Compound  Space group  Case  Method  Remark  Result  measured
cubic Cr3GaC  Pm-3m, no. 221  -  DFT-r2SCAN  -  largest atom-resolved magnetic moment 2.11 μ_B; magnetic polarization J 1.39 T; absolute value of the spin polarization at E_F 1 %; E(lowest non-FM order) − E(FM) 17 meV per magnetic atom  -
ordered In0.5Ga0.5S  -  sheet, uniaxial strain of +1% parallel to the shortest primitive vector, no Poisson relaxation  DFT-PBE  -  harmonic average of the effective mass of holes over crystal directions 3.356 m0; energy difference ΔE with respect to the unstrained lattice 0.521 meV per atom; 2D uniaxial stress σ (positive in tension) 0.652 N/m  -
B2 ScRu  -  (001) biaxial strain, ε = +1%  DFT-PBEsol  -  lowest Γ-point phonon frequency excluding acoustic modes (imaginary reported as negative) 212.4 cm^-1  -
cubic rubidium hexafluoronickelate(IV)  Fm-3m, no. 225  -  DFT-PBE  -  density ρ 3.52 g/cm^3; energy above the convex hull of competing phases -120 meV per atom; cohesive energy E_c 3.70 eV/atom  -
tetragonal Zr3Fe4Ge4  I4/mmm, no. 139  -  DFT-r2SCAN  -  density ρ 7.46 g/cm^3; energy above the convex hull of competing phases 12 meV per atom; cohesive energy E_c 5.17 eV/atom; Fermi-level density of states 0.37 per eV per atom  -
monoclinic bismuth chromite  -  -  a test of r²SCAN+U's magnetic order (no splitting calculated)  -  average altermagnetic splitting ⟨ΔE⟩ from HSE06 0.000 eV  -
hexagonal LaIr3GeSi  P6/mmm, no. 191  (0001) biaxial strain, ε = -4.5%  DFT-PBEsol  -  average DOS within approximately ±0.4 eV of the Fermi level 0.356 states/eV per atom; energy difference ΔE with respect to the unstrained lattice 87.59 meV per atom; average in-plane stress (tensile positive) -19.41 GPa  -
KV2O3  Cm  -  r²SCAN+U  -  calculated minimum direct band gap 0.75 eV  -
tetragonal NH4SnI5  P-42m, no. 111  start: HSE06  G₀W₀@HSE06  -  minimum direct energy gap E_g from HSE06-based G₀W₀ 2.79 eV; minimum direct gap minus fundamental gap (G0W0 on HSE06) 0.12 eV  -
antifluorite Li2Te  Fm-3m  +1.2% uniaxial strain along [111]  DFT-PBEsol  -  CBM effective mass 0.35 m0  -
CuAu-ordered InGaP2  P-4m2  +1% biaxial strain in the (001) plane  DFT-PBE  doubtful  ε(0) 15.0  -
Al2AsPO8  I-4  neutral O interstitial, 24-atom cell  DFT-PBEsol  -  calculated widest band gap in the vicinity of the Fermi level 3.250 eV; calculated occupied-unoccupied gap 3.250 eV  -
orthorhombic MgPtSi  Pnma, no. 62  -  the RPA on formation and cohesion (on PBEsol's orbitals)  -  RPA formation energy -0.71 eV/atom  -
hexagonal GdAuSn  P63mc, no. 186  -  DFT-r2SCAN  -  mean atomic volume 23.9 Å3/atom  -
rhombohedral Sc4N3S  R-3m, no. 166  -  DFT-r2SCAN  -  density ρ 4.11 g/cm^3; energy above the convex hull of competing phases 27 meV per atom; cohesive energy E_c 6.32 eV/atom; Fermi-level density of states 0.16 per eV per atom  -
tetragonal AgCuGa2Se4  I-4, no. 82  -  DFT-HSE06  -  E_f -0.60 eV/atom  -
AlB2-type magnesium diboride  P6/mmm, no. 191  -  PET-MAD-S 1.6 (machine-learned potential)  without LO-TO splitting  highest optical phonon frequency at Γ 603 cm^-1  -
trigonal ordered HfS1.75Se0.25  P3m1, no. 156  (0001) biaxial strain, ε = -0.75%  PBE+D3(BJ)  -  lowest Γ-point phonon frequency excluding acoustic modes (imaginary reported as negative) 58.50 cm^-1  -
carbon defect in Al8Ga28N36  -  -  VASP (PBE+U)  -  defect energy level relative to the valence band maximum 1.021 eV; E_b (hole capture) 0.231 eV; log10 of the capture coefficient for holes -7.13 cm³/s; energy of the luminescence band 2.31 eV  -
galena (lead(II) sulfide)  Fm-3m, no. 225  (001) biaxial strain, ε = +1.2%  DFT-PBE  -  mean atomic volume 27.6 Å3/atom  unstrained PbS (Fm-3m): volume = 25.91 Å³/atom (150 K, diffraction)
rhombohedral gadolinium dichloride  R3m, no. 160  -  HSE06+D3  -  largest atom-resolved magnetic moment 7.29 μ_B; magnetic polarization J 1.24 T; E(lowest non-FM order) − E(FM) 0.0 meV per magnetic atom  -
Ti7Ga5  P4/mmm  -  DFT-r2SCAN  -  mean atomic volume 15.7 Å3/atom  -
rhombohedral ordered AlP0.5As0.5  R-3m, no. 166  -  GFN1-xTB (tight binding)  without LO-TO splitting  highest optical phonon frequency at Γ 273 cm^-1  -
KSiBO4  P31c  -  DFT-HSE06  -  mean atomic volume 11.7 Å3/atom  -
3C-SiC  F-43m  -2% uniaxial strain along [110]  DFT-PBEsol  -  mean atomic volume 10.2 Å3/atom  unstrained SiC (F-43m): volume = 10.35 Å³/atom (diffraction)
tetragonal ThRu2P2  I4/mmm, no. 139  -  DFT-PBEsol  -  net magnetization 0.00 μB per atom  -
fcc metallic lead  -  -  EAM (force field)  -  mean atomic volume 30.3 Å3/atom  volume = 30.33 Å³/atom (diffraction)
monoclinic LiNi3NbO6  C2, no. 5  -  r²SCAN+U  -  density ρ 5.66 g/cm^3; energy above the convex hull of competing phases 78 meV per atom  -
InScN2  P-4m2  -  DFT-PBEsol  -  mean atomic volume 14.8 Å3/atom  -
tetragonal CuZnO2  P-4m2, no. 115  -  DFT-r2SCAN  -  density ρ 5.88 g/cm^3  -
trigonal Eu2SBr2  P-3m1, no. 164  -  r²SCAN+rVV10  -  density ρ 5.38 g/cm^3; energy above the convex hull of competing phases 56 meV per atom; cohesive energy E_c 4.51 eV/atom  -
α-cesium lead triiodide  -  -  r²SCAN+rVV10  -  frequency of the lowest-lying optical mode 12 cm^-1; frequency of the highest phonon mode 133 cm^-1  -